Calculated properties

1. CeI3O9 (P2_1/c): r2SCAN meta-GGA mean atomic volume 15.8 Å^3/atom; vs expt.: volume = 15.64 Å³/atom (290 K, diffraction)
2. ThSc8La7O24 (Pm): r2SCAN meta-GGA mean atomic volume 13.3 Å^3/atom
3. HgMgS2 (I4_1/amd): r2SCAN meta-GGA mean atomic volume 19.7 Å^3/atom
4. B0.933V0.067N (P6_3/mmc), statistically disordered mixed crystal: r2SCAN+rVV10 mean atomic volume 9.6 Å^3/atom
5. In2MnF5 (Pbcn): r2SCAN+U mean atomic volume 17.0 Å^3/atom
6. RhAsTe (P2_13): r2SCAN meta-GGA mean atomic volume 19.9 Å^3/atom
7. PtPd4Mn (C2/m): PET-OMat-S (machine-learned potential) (remark: not the ground state) mean atomic volume 15.2 Å^3/atom
8. In2NiSe4 (P-3m1): r2SCAN+rVV10 mean atomic volume 25.4 Å^3/atom